First-principles data

[r²SCAN] AgPtMg2 (P4/mmm): lowest zone-centre optic mode frequency (negative when imaginary) = 83.16 cm-1, mean linear thermal expansivity at room temperature = 15.98 ppm/K, average Grüneisen parameter at room temperature = 1.856, constant-pressure heat capacity at room temperature = 96.56 J/(mol K), S_298.15 = 141.80 J/(mol K)
[GGA-PBEsol] HfGe3O8 (Cmmm): lowest zone-centre optic mode frequency (negative when imaginary) = 79.82 cm-1, mean linear thermal expansivity at room temperature = 4.399 ppm/K, average Grüneisen parameter at room temperature = 0.978, constant-pressure heat capacity at room temperature = 219.2 J/(mol K), S_298.15 = 198.2 J/(mol K)
[GGA-PBEsol] indium arsenate (InAsO4) (I41/a): lowest zone-centre optic mode frequency (negative when imaginary) = 119.5 cm-1, ⟨ε∞⟩ = 4.832, mean linear thermal expansivity at room temperature = 8.289 ppm/K, average Grüneisen parameter at room temperature = 1.323, constant-pressure heat capacity at room temperature = 111.90 J/(mol K), S_298.15 = 111.00 J/(mol K) [measured: InAsO4 (phase not stated): heat capacity = 119.32 J/(mol K) (298 K)]
[GGA-PBEsol] InCu4Mg (F-43m): lowest zone-centre optic mode frequency (negative when imaginary) = 95.37 cm-1, mean linear thermal expansivity at room temperature = 16.36 ppm/K, average Grüneisen parameter at room temperature = 2.005, constant-pressure heat capacity at room temperature = 147.84 J/(mol K), S_298.15 = 209.28 J/(mol K)
[r²SCAN] Al3B3P4As2 (P3m1): lowest zone-centre optic mode frequency (negative when imaginary) = 62.86 cm-1, mean linear thermal expansivity at room temperature = 3.190 ppm/K, average Grüneisen parameter at room temperature = 0.526, constant-pressure heat capacity at room temperature = 228.5 J/(mol K), S_298.15 = 231.2 J/(mol K)
[PET-OMAD-S (machine-learned potential)] ordered Mg0.2Cd0.8S (I-4m2): lowest zone-centre optic mode frequency (negative when imaginary) = 41.32 cm-1, mean linear thermal expansivity at room temperature = 2.769 ppm/K, average Grüneisen parameter at room temperature = 0.311, constant-pressure heat capacity at room temperature = 45.96 J/(mol K), S_298.15 = 70.56 J/(mol K)
[PET-OMAD-S (machine-learned potential)] InCdSbSe (R3m): lowest zone-centre optic mode frequency (negative when imaginary) = 37.65 cm-1, mean linear thermal expansivity at room temperature = 3.063 ppm/K, average Grüneisen parameter at room temperature = 0.315, constant-pressure heat capacity at room temperature = 96.68 J/(mol K), S_298.15 = 173.32 J/(mol K)
[GGA-PBEsol] AlB3P3As (Pm): lowest zone-centre optic mode frequency (negative when imaginary) = 63.94 cm-1, mean linear thermal expansivity at room temperature = 3.592 ppm/K, average Grüneisen parameter at room temperature = 0.672, constant-pressure heat capacity at room temperature = 140.56 J/(mol K), S_298.15 = 118.16 J/(mol K)
[r²SCAN] WMo2Cr (P4/mmm): lowest zone-centre optic mode frequency (negative when imaginary) = 147.9 cm-1, mean linear thermal expansivity at room temperature = 5.174 ppm/K, CTE perpendicular to c at room temperature = 5.443 ppm/K, c-axis coefficient of thermal expansion (CTE) at room temperature = 4.636 ppm/K, average Grüneisen parameter at room temperature = 1.654, constant-pressure heat capacity at room temperature = 94.64 J/(mol K)
[PET-OMAD-S (machine-learned potential)] ordered InAs0.5Sb0.5 (Pmm2): lowest zone-centre optic mode frequency (negative when imaginary) = 31.39 cm-1, mean linear thermal expansivity at room temperature = 4.767 ppm/K, average Grüneisen parameter at room temperature = 0.516, constant-pressure heat capacity at room temperature = 48.14 J/(mol K), S_298.15 = 85.60 J/(mol K)
[GGA-PBEsol] CdAu2 (Immm): lowest zone-centre optic mode frequency (negative when imaginary) = 67.11 cm-1, mean linear thermal expansivity at room temperature = 19.09 ppm/K, average Grüneisen parameter at room temperature = 3.338, constant-pressure heat capacity at room temperature = 78.42 J/(mol K), S_298.15 = 147.60 J/(mol K)
[r²SCAN] Nb3Ti (Fm-3m): lowest zone-centre optic mode frequency (negative when imaginary) = 99.53 cm-1, mean linear thermal expansivity at room temperature = 8.824 ppm/K, average Grüneisen parameter at room temperature = 1.780, constant-pressure heat capacity at room temperature = 101.96 J/(mol K), S_298.15 = 154.32 J/(mol K)
[PET-OMAD-S (machine-learned potential)] Al2RuZr (F-43m): lowest zone-centre optic mode frequency (negative when imaginary) = 140.8 cm-1, mean linear thermal expansivity at room temperature = 11.74 ppm/K, average Grüneisen parameter at room temperature = 2.177, constant-pressure heat capacity at room temperature = 92.92 J/(mol K), S_298.15 = 120.36 J/(mol K)
[PET-OMAD-S (machine-learned potential)] PtMoTi2 (Fm-3m): lowest zone-centre optic mode frequency (negative when imaginary) = 173.1 cm-1, mean linear thermal expansivity at room temperature = 8.407 ppm/K, average Grüneisen parameter at room temperature = 1.853, constant-pressure heat capacity at room temperature = 94.00 J/(mol K), S_298.15 = 119.56 J/(mol K)
[PET-OMAD-S (machine-learned potential)] CSi4 (C2/m): lowest zone-centre optic mode frequency (negative when imaginary) = 116.5 cm-1, mean linear thermal expansivity at room temperature = 2.455 ppm/K, average Grüneisen parameter at room temperature = 0.438, constant-pressure heat capacity at room temperature = 91.40 J/(mol K), S_298.15 = 83.45 J/(mol K)
[GGA-PBEsol] ordered AlAs0.5Sb0.5 (P-4m2): lowest zone-centre optic mode frequency (negative when imaginary) = 73.58 cm-1, mean linear thermal expansivity at room temperature = 3.852 ppm/K, average Grüneisen parameter at room temperature = 0.495, constant-pressure heat capacity at room temperature = 45.06 J/(mol K), S_298.15 = 61.52 J/(mol K)
[GGA-PBEsol] magnesium boron nitride (Mg3BN3) (P4/mmm), at p = 10 GPa: lowest zone-centre optic mode frequency (negative when imaginary) = 141.7 cm-1, mean linear thermal expansivity at room temperature = 7.996 ppm/K, CTE perpendicular to c at room temperature = 8.750 ppm/K, c-axis coefficient of thermal expansion (CTE) at room temperature = 6.489 ppm/K, average Grüneisen parameter at room temperature = 1.322, constant-pressure heat capacity at room temperature = 120.12 J/(mol K)
[PET-OMAD-S (machine-learned potential)] ordered Sc0.5Al0.5N (R3m): lowest zone-centre optic mode frequency (negative when imaginary) = 83.80 cm-1, mean linear thermal expansivity at room temperature = 3.744 ppm/K, CTE perpendicular to c at room temperature = 4.405 ppm/K, c-axis coefficient of thermal expansion (CTE) at room temperature = 2.423 ppm/K, average Grüneisen parameter at room temperature = 0.786, constant-pressure heat capacity at room temperature = 34.58 J/(mol K)
[r²SCAN] InHgPSe (R3m): lowest zone-centre optic mode frequency (negative when imaginary) = 29.20 cm-1, mean linear thermal expansivity at room temperature = 5.588 ppm/K, average Grüneisen parameter at room temperature = 0.687, constant-pressure heat capacity at room temperature = 94.08 J/(mol K), S_298.15 = 162.36 J/(mol K)
[GGA-PBEsol] cubic titanium trialuminide (TiAl3): lowest zone-centre optic mode frequency (negative when imaginary) = 262.6 cm-1, mean linear thermal expansivity at room temperature = 11.63 ppm/K, average Grüneisen parameter at room temperature = 1.622, constant-pressure heat capacity at room temperature = 90.92 J/(mol K), S_298.15 = 91.52 J/(mol K) [measured: TiAl3 (γ, I4/mmm): standard entropy = 94.6 J/(mol K) (298 K); TiAl3 (I4/mmm): linear thermal expansion coefficient = 10.65 10⁻⁶/K (293 to 1143 K), heat capacity = 98.38 J/(mol K) (298 K)]
[PET-OMAD-S (machine-learned potential)] In4PAs3 (I-42m): lowest zone-centre optic mode frequency (negative when imaginary) = 52.89 cm-1, mean linear thermal expansivity at room temperature = 5.027 ppm/K, average Grüneisen parameter at room temperature = 0.589, constant-pressure heat capacity at room temperature = 188.64 J/(mol K), S_298.15 = 301.20 J/(mol K)
[PET-OMAD-S (machine-learned potential)] ordered Si0.5Sn0.5 (Pmma): lowest zone-centre optic mode frequency (negative when imaginary) = 59.57 cm-1, mean linear thermal expansivity at room temperature = 4.988 ppm/K, average Grüneisen parameter at room temperature = 0.620, constant-pressure heat capacity at room temperature = 22.62 J/(mol K), S_298.15 = 32.96 J/(mol K)
[GGA-PBEsol] alpha-rhombohedral boron (B): lowest zone-centre optic mode frequency (negative when imaginary) = 489.1 cm-1, mean linear thermal expansivity at room temperature = 3.408 ppm/K, CTE perpendicular to c at room temperature = 3.642 ppm/K, c-axis coefficient of thermal expansion (CTE) at room temperature = 2.939 ppm/K, average Grüneisen parameter at room temperature = 0.881, constant-pressure heat capacity at room temperature = 10.95 J/(mol K) [measured: B (phase not stated): linear thermal expansion coefficient = 4.8 10⁻⁶/K (polycrystal, 298 to 573 K); B (β, R-3m): linear thermal expansion coefficient = 5 10⁻⁶/K (273 to 373 K), Grüneisen parameter = 1 (high-temperature limit, thermal expansion data), heat capacity = 11.1 J/(mol K) (298.15 K)]
[GGA-PBEsol] cubic ruthenium ditelluride (RuTe2), at p = 3 GPa: lowest zone-centre optic mode frequency (negative when imaginary) = 101.8 cm-1, mean linear thermal expansivity at room temperature = 6.158 ppm/K, average Grüneisen parameter at room temperature = 1.491, constant-pressure heat capacity at room temperature = 71.04 J/(mol K), S_298.15 = 94.56 J/(mol K) [measured: RuTe2 (Pa-3) at ambient pressure: heat capacity = 72.42 J/(mol K) (powder, 298.15 K, adiabatic calorimetry), standard entropy = 94.95 J/(mol K) (powder, 298.15 K, adiabatic calorimetry)]
[PET-OMAD-S (machine-learned potential)] Zr2Hf2CN3 (Pmmm): lowest zone-centre optic mode frequency (negative when imaginary) = 105.3 cm-1, mean linear thermal expansivity at room temperature = 6.706 ppm/K, average Grüneisen parameter at room temperature = 1.776, constant-pressure heat capacity at room temperature = 156.16 J/(mol K), S_298.15 = 159.12 J/(mol K)
[GGA-PBEsol] Al2CuAgTe4 (I-42m): lowest zone-centre optic mode frequency (negative when imaginary) = 45.58 cm-1, mean linear thermal expansivity at room temperature = 5.767 ppm/K, average Grüneisen parameter at room temperature = 0.678, constant-pressure heat capacity at room temperature = 189.12 J/(mol K), S_298.15 = 316.24 J/(mol K)
[PET-OMAD-S (machine-learned potential)] ordered Si0.5Ge0.5 (I212121): lowest zone-centre optic mode frequency (negative when imaginary) = 92.18 cm-1, mean linear thermal expansivity at room temperature = 3.407 ppm/K, average Grüneisen parameter at room temperature = 0.461, constant-pressure heat capacity at room temperature = 21.66 J/(mol K), S_298.15 = 26.42 J/(mol K)
[PET-OMAD-S (machine-learned potential)] Ti2CuRu (Fm-3m): lowest zone-centre optic mode frequency (negative when imaginary) = 109.6 cm-1, mean linear thermal expansivity at room temperature = 12.21 ppm/K, average Grüneisen parameter at room temperature = 2.179, constant-pressure heat capacity at room temperature = 96.20 J/(mol K), S_298.15 = 137.40 J/(mol K)
[r²SCAN] Ta3Te (Pm-3n): lowest zone-centre optic mode frequency (negative when imaginary) = 87.69 cm-1, mean linear thermal expansivity at room temperature = 8.113 ppm/K, average Grüneisen parameter at room temperature = 2.113, constant-pressure heat capacity at room temperature = 99.00 J/(mol K), S_298.15 = 152.84 J/(mol K)
[PET-OMAD-S (machine-learned potential)] Pd5Ba (P6/mmm): lowest zone-centre optic mode frequency (negative when imaginary) = 63.55 cm-1, mean linear thermal expansivity at room temperature = 12.15 ppm/K, average Grüneisen parameter at room temperature = 1.922, constant-pressure heat capacity at room temperature = 147.54 J/(mol K), S_298.15 = 241.50 J/(mol K)
[GGA-PBEsol] gallium phosphide (GaP) (P42/mnm): lowest zone-centre optic mode frequency (negative when imaginary) = 30.36 cm-1, mean linear thermal expansivity at room temperature = 4.571 ppm/K, average Grüneisen parameter at room temperature = 0.606, constant-pressure heat capacity at room temperature = 44.00 J/(mol K), S_298.15 = 54.04 J/(mol K) [measured: GaP (F-43m): Grüneisen parameter = 0.76 (high-temperature value, thermal expansion), standard entropy = 52.3 J/(mol K) (298 K); GaP (cubic, F-43m): heat capacity = 43.8 J/(mol K); GaP (zincblende, F-43m): linear thermal expansion coefficient = 5.3 10⁻⁶/K (single crystal, 300 K, n-type, 1-8e16 cm-3)]
[PET-OMAD-S (machine-learned potential)] ordered PbGe0.5Sn0.5 (P-4m2): lowest zone-centre optic mode frequency (negative when imaginary) = 21.69 cm-1, mean linear thermal expansivity at room temperature = 4.025 ppm/K, average Grüneisen parameter at room temperature = 0.394, constant-pressure heat capacity at room temperature = 48.68 J/(mol K), S_298.15 = 99.02 J/(mol K)